{"compound": "ZrTiTe", "space_group": "Pnma, no. 62", "method": "r2SCAN", "formation energy [eV/atom]": -0.7}
{"compound": "SnNb₅Se₈", "space_group": "C2/m, no. 12", "method": "r2SCAN", "volume [Å³/atom]": 21}
{"compound": "Ca3BiO6", "space_group": "R-3", "system": "(11-23) surface, ending in O over O, O, O and Ca2O2", "method": "r2SCAN", "work function [eV]": 4.7}
{"compound": "Ca₂PtAl₄Ge₂", "space_group": "I4/mmm, no. 139", "method": "r2SCAN", "unscreened plasma energy of free electrons [eV]": 1.66, "least unscreened plasma energy over polarisations [eV]": 1.02, "lowest plasmon [eV]": 15.21, "sunlight absorbed by an opaque piece [%]": 55, "daylight through a 10 nm film [%]": 21, "width of hyperbolic range [eV]": 0.00}
{"compound": "MnSnVF6", "space_group": "P-31c", "method": "r²SCAN+U", "elastic constant (C11) [GPa]": 103, "elastic constant (C12) [GPa]": 66.7, "elastic constant (C13) [GPa]": 61.5, "elastic constant (C33) [GPa]": 66.9, "elastic constant (C44) [GPa]": 29.0, "elastic constant (C15) [GPa]": 5.7}
{"compound": "Li4Ca(BO3)2", "space_group": "Pnnm", "system": "electrons", "method": "r²SCAN + spin-orbit coupling", "highest power factor over relaxation time (300 K) [×10¹⁰ W/(m K² s)]": 3.5, "highest power factor over relaxation time (600 K) [×10¹⁰ W/(m K² s)]": 9.7, "highest power factor over relaxation time (900 K) [×10¹⁰ W/(m K² s)]": 17}
{"compound": "TaSi2 on Si(110)", "method": "r2SCAN", "interface energy [J/m²]": 1.58}
{"compound": "BaWO₄-II (010) surface", "system": "half a layer of O termination above half a layer of O, O, O, BaW, half a layer of O and O, from the bulk band edges", "method": "HSE06", "surface electron affinity [eV]": 2.4}
{"compound": "Ba₃SiO", "space_group": "Pnma, no. 62", "system": "at 300 K", "experiment": "thermal conductivity = 1 W/(m K) (polycrystal, 87% dense, 300 K, less the electrons' part, laser flash)", "method": "r²SCAN+rVV10", "lattice thermal conductivity [W/(m K)]": 1.5, "isotopically pure lattice thermal conductivity [W/(m K)]": 1.5, "lattice thermal conductivity in 100 nm grains [W/(m K)]": 1.2, "lattice thermal diffusivity [mm²/s]": 1.2, "isochoric heat capacity [MJ/(m³ K)]": 1.31, "heat capacity weighted anharmonic linewidth percent of frequency": 4.8}
{"compound": "BaLa₃MgAlO₈", "space_group": "Pmc2₁, no. 26", "method": "HSE06", "volume [Å³/atom]": 14}
{"compound": "In4P2Te3", "space_group": "Imm2", "method": "r²SCAN+rVV10", "net magnetic moment [μB/atom]": 0.0}
{"compound": "Ba₂AgAu₂", "space_group": "P4/mbm, no. 127", "method": "r2SCAN", "calculated band gap with spin-orbit coupling [eV]": 0.00}
{"compound": "Sr₂NiPt₃Ge₄", "space_group": "P4̄m2, no. 115", "method": "r2SCAN", "states at Fermi level with spin-orbit coupling [per eV per atom]": 0.47}
{"compound": "Ca₂AuSn", "space_group": "P4/mmm, no. 123", "method": "r2SCAN", "width of hyperbolic range [eV]": 0.29, "mean interband ε2 from 800 to 2500 nm": 20}
{"compound": "ZnSiO₃", "space_group": "R3c, no. 161", "method": "WC", "calculated band gap [eV]": 3.8}
{"compound": "Dy₃CuGeSe₇", "space_group": "P6₃, no. 173", "system": "antisite Dy on the Ge sublattice, in the growth that favours it most", "method": "r²SCAN with HSE06 band edges", "formation energy with Fermi level at valence band top (charge 0) [eV]": 3.10, "formation energy with Fermi level at valence band top (charge -1) [eV]": 3.14}
{"compound": "RbInIBr", "space_group": "P4/mmm, no. 123", "method": "r²SCAN+rVV10 shifted to the HSE06 gap", "refractive index at 589 nm (across c)": 2.15, "refractive index at 589 nm (along c)": 2.44}
{"compound": "Sr₂Ir₃O₈", "space_group": "R3̄m, no. 166", "system": "double counting: following, bands: pbesol, kelvin: 600", "method": "PBEsol+DMFT at 600 K", "magnetic ions' share of the states at the poorer edge of the gap by DMFT, taken as 0 if there is no gap or a wide band sets it [%]": 0.00}
{"compound": "Ca₂HfSnN₄", "space_group": "P2/m, no. 10", "method": "r2SCAN", "electron mass (at 3° from a) [m_e]": 0.24, "electron mass (along b) [m_e]": 0.59, "electron mass (at 3° from the normal to the ab plane) [m_e]": 0.80}
{"compound": "K₂NaMnO₄", "space_group": "Fddd, no. 70", "method": "r²SCAN+U and HSE06", "electronic permittivity": 2.79, "ionic permittivity": 6.58, "refractive index": 1.67, "birefringence": 0.025, "reflectance below the gap": 0.063, "electronic polarisability [Å³ per formula unit]": 11.1}
{"compound": "CeP₂O₆F₂", "space_group": "P3̄m1, no. 164", "method": "r²SCAN + spin-orbit coupling", "valence spin splitting [meV]": 0.00, "valence spin splitting coefficient α [eV Å]": 0.00, "conduction spin splitting [meV]": 0.00, "conduction spin splitting coefficient α [eV Å]": 0.00}
{"compound": "ScZn₂Ga", "space_group": "P4/mmm, no. 123", "method": "r2SCAN", "nearest neighbours (Sc–Ga) [Å]": 2.83, "nearest neighbours (Zn–Zn) [Å]": 2.83}
{"compound": "Ba₀.₇₄₃Ca₀.₂₅₇F₂", "space_group": "Fm3̄m, no. 225", "system": "chemically disordered alloy", "method": "r2SCAN", "formation energy [eV/atom]": -4.2}
{"compound": "Au₄In₇Bi", "space_group": "P4̄3m, no. 215", "system": "Cd incorporated on the In sublattice (site 1 of 3), 1 in 14", "method": "PBEsol+SOC", "density of states within about 0.4 eV of the Fermi level [states/eV per atom]": 0.342}